Computed values

In experiments on AgTi (P4/mmm), the volume is 17.17 Å³/atom (diffraction). DFT-PBEsol predicts that AgTi (space group R-3m) has a volume of 16.5 Å³ per atom.
DFT-r2SCAN gives Zr2Pd2InBi (space group I-42d) (at 600 K) a lattice thermal conductivity (a) of 3.8 W/(m K), a lattice thermal conductivity (b) of 3.8 W/(m K) and a lattice thermal conductivity (c) of 3.7 W/(m K).
DFT-r2SCAN predicts that Co2YSi4 (space group Pnma) has a states at the Fermi level per eV per atom of its element (Y 4d) of 0.26, a states at the Fermi level per eV per atom of its element (Co 3d) of 0.31 and a states at the Fermi level per eV per atom of its element (Si 3p) of 0.14.
DFT-r2SCAN predicts that Ti3Sr3O8 (space group Pmmm) has a density of 4.95 g/cm³, an energy above competing phases of 16 meV/atom, a cohesive energy of 6.31 eV/atom and a states at Fermi level of 0.24 per eV per atom.
DFT-r2SCAN predicts that Ni2Pd3Cu3 (space group Immm) has a field gradient Vzz (Ni) of -4.44 ×10²¹ V/m², a field gradient's asymmetry (Ni) of 0.18, a quadrupole coupling size (Ni) of 17.4 MHz and a highest NQR line (Ni) of 8.75 MHz.
DFT-r2SCAN gives AlLa3O6 (space group Cmc21) a density of 5.76 g/cm³, an energy above competing phases of 23 meV/atom and a cohesive energy of 6.87 eV/atom.
r²SCAN shifted to the HSE06 gap + SOC gives PbRbI2F (space group P4/mmm) a theoretical onset above band gap of 0.07 eV, an onset of direct absorption at 10 per μm of 2.34 eV, a direct absorption at 589 nm of 6.7 per μm and an efficiency of an ideal solar cell 0.5 μm thick by direct absorption of 29.4 %.
r²SCAN+rVV10 predicts that Bi4AlBa4 (space group P42/nmc) has a band centre from the Fermi level (filled shells, Bi 6p) of -1.09 eV.
DFT-r2SCAN predicts that AuAg5Y6 (space group Cmmm) has a plasma frequency of 4.49 eV, a rms Fermi velocity of 5.76 ×10⁵ m/s, a resistivity times mean free path of 14.8 ×10⁻¹⁶ Ω m², a lowest plasma frequency of 4.38 eV, a highest plasma frequency of 4.55 eV and a resistivity times mean free path along best axis of 14.4 ×10⁻¹⁶ Ω m².
r²SCAN+rVV10 predicts that a-Si0.28Sr0.26Al0.23Zr0.23Ox (remark: a learned potential made the glass) has a density of 3.79 g/cm³.
DFT-r2SCAN gives K2PdS2 (space group Immm) an elastic constant (C44) of 14.4 GPa, an elastic constant (C55) of 10.4 GPa and an elastic constant (C66) of 26.2 GPa.
DFT-r2SCAN gives SrMgSn (space group P63mc) a reflectance (450 nm) of 52 %, a reflectance (550 nm) of 61 %, a reflectance (633 nm) of 61 % and a reflectance (650 nm) of 60 %.
DFT-r2SCAN predicts that Ni3ZrAs2 (space group C2/m) has a mean Bader charge (Zr) of 1.67 e, a mean Bader charge (Ni) of -0.08 e and a mean Bader charge (As) of -0.71 e.
DFT-r2SCAN gives NbNa2PN4 (space group I-4) a volume of 13.5 Å³ per atom.
r²SCAN+U gives Tl2NiPdCl6 (space group Fm-3m) a volume of 23.6 Å³ per atom.
DFT-r2SCAN predicts that Li2CeScSe4 (space group P2/m) has an energy above hull of 29 meV/atom, a cohesive energy of 4.51 eV/atom and a density of 4.63 g/cm³.
DFT-r2SCAN predicts that Ag3Zn8 (space group C2/m) has a mean Bader charge (Ag) of -0.37 e and a mean Bader charge (Zn) of 0.14 e.
r²SCAN+rVV10 gives monoclinic ZrO2(110) with a Nd(0001) overlayer a shortest distance across of 2.40 Å and an interface dipole of 1.03 eV.
r²SCAN with HSE06 band edges predicts that a N_O center in Ga2BaSi2O8 (space group C2/c) (site 8f at 0.14 0.12 0.73) has a zero phonon line (hole capture at charge -1) of 3.16 eV, a relaxation energy (hole capture at charge -1) of 1.22 eV, a mean phonon energy (hole capture at charge -1) of 72 meV, a lower bound on the Huang Rhys factor (hole capture at charge -1) of 16.9, a classical barrier to nonradiative capture (hole capture at charge -1) of 0.76 eV and an emission peak if radiative (hole capture at charge -1) of 1.93 eV.
DFT-PBEsol gives Ti2VSiC4 (space group P3m1) (-0.5% uniaxial strain along [11-20]) a density of states within about 0.2 eV of the Fermi level of 0.351 states/eV per atom, an energy relative to the unstrained cell of 0.211 meV/atom and a uniaxial stress, positive in tension of -1.138 GPa.
r²SCAN+rVV10 gives the LaP7(011) surface (space group P21/c) a surface energy of 0.87 J/m².
DFT-r2SCAN predicts that diffusion of interstitial copper in tetragonal TiSrO3 (+2 charge state, unpaired electrons: 1) has a migration barrier (in all three dimensions) of 1.81 eV.
DFT-r2SCAN gives AlPtMg (space group P-62m) a states at the Fermi level of 0.33 per eV per atom.
DFT-PBEsol predicts that Ag2V2C (space group R-3m) has a resistivity at 300 K of 29.9 μΩ cm.